1. K12WO6 (P-3): DFT (r2SCAN) V/N 35.5 Å³/atom
2. Sc3AlN (P63/mmc): rev-vdW-DF2 V/N 17.5 Å³/atom
3. NiAs-type VS: HSEsol V/N 12.5 Å³/atom; vs experimental value: volume 14.21 Å³/atom (diffraction)
4. MgHfCu4 (F-43m): PET-MAD-S 1.6 (machine-learned potential) V/N 14.1 Å³/atom
5. Sr2SiN2 (Cmce): DFT (r2SCAN) V/N 18.2 Å³/atom
6. Cs5Ca10Br2Cl2F21 (C2): DFT-PBEsol V/N 18.2 Å³/atom
7. TiS2 (P42/mnm): DFT-PBEsol V/N 18.9 Å³/atom; vs experimental value: TiS2 (C2/m): volume 39.12 Å³/atom (diffraction)
8. Ba2LaVO6 (Fm-3m): DFT (r2SCAN) V/N 15.2 Å³/atom
9. Nb2C (P-3m1): DFT (r2SCAN) V/N 14.1 Å³/atom
10. ZrTe (P4/nmm): DFT (r2SCAN) V/N 26.3 Å³/atom; vs experimental value: ZrTe (P-6m2): volume 23.68 Å³/atom (diffraction)
11. Ag7Ga2 (P-31m): DFT (r2SCAN) V/N 17.1 Å³/atom
12. MnP-type WP (Pnma): hybrid DFT (HSE06) V/N 14.3 Å³/atom; vs experimental value: volume 14.39 Å³/atom (diffraction)
13. ZnAl2 (Pnma): DFT (r2SCAN) V/N 15.6 Å³/atom
14. Dy6IO12 (R-3): DFT (r2SCAN) V/N 13.7 Å³/atom
15. TlCe2CuS4 (Cmcm): DFT (r2SCAN) V/N 25.4 Å³/atom
16. FrCsAu6Se4 (C2/m), +1.6% (010) biaxial strain: DFT (r2SCAN) (remark: doubtful: it relaxed to a cell whose proportions differ from the given one's by over 8%) V/N 32.5 Å³/atom
17. Rb2RhS2 (Immm): r²SCAN+rVV10 V/N 25.8 Å³/atom
18. Zn4SSe2Te (I-42m), -1% axial strain in the [001] direction: DFT (LDA) V/N 22.2 Å³/atom
19. CaCuAs2O7 (P21/c): DFT (r2SCAN) V/N 12.8 Å³/atom; vs experimental value: volume 12.97 Å³/atom (diffraction)
20. Sb2Se2Te (R-3m), under an applied pressure of 0.5 GPa: HSE06+D3 V/N 28.2 Å³/atom; vs experimental value: Sb2Se2Te (R3m) at ambient pressure: volume 28.79 Å³/atom (diffraction)
21. Mg2Rh2O5 (Cmcm): DFT (r2SCAN) V/N 9.9 Å³/atom
22. KPr(SeO4)2 (P21/c): DFT (r2SCAN) V/N 15.0 Å³/atom; vs experimental value: volume 15.09 Å³/atom (diffraction)
23. ordered Ge0.5Si0.5O2 (Cmmm), under an applied pressure of 16 GPa: rigid-ion Morse (force field) V/N 8.4 Å³/atom
24. HgMg3S2Se2 (Pmm2): DFT-PBEsol V/N 24.9 Å³/atom
25. Ti2WAl2 (C2/m): hybrid DFT (HSE06) V/N 15.9 Å³/atom
26. Ca2SeH2 (P-3m1): DFT-PBEsol V/N 18.0 Å³/atom
27. MoPt2 (Fd-3m): EAM (force field) V/N 15.8 Å³/atom; vs experimental value: MoPt2 (Immm): volume 14.77 Å³/atom (diffraction)
28. Sc3PtGaAl2Ge2 (Amm2): DFT (r2SCAN) V/N 17.4 Å³/atom
29. In2Ga2BN5 (I-4m2): hybrid DFT (HSE06) V/N 11.5 Å³/atom
30. Li6Ac2As3P (Cm): DFT (r2SCAN) V/N 20.2 Å³/atom
31. MnRh2WO8 (Cmmm), -3.6% biaxial strain in the (100) plane: PET-OMat-S (machine-learned potential) V/N 10.7 Å³/atom
32. TiSb4 (Ibam): rVV10 V/N 26.7 Å³/atom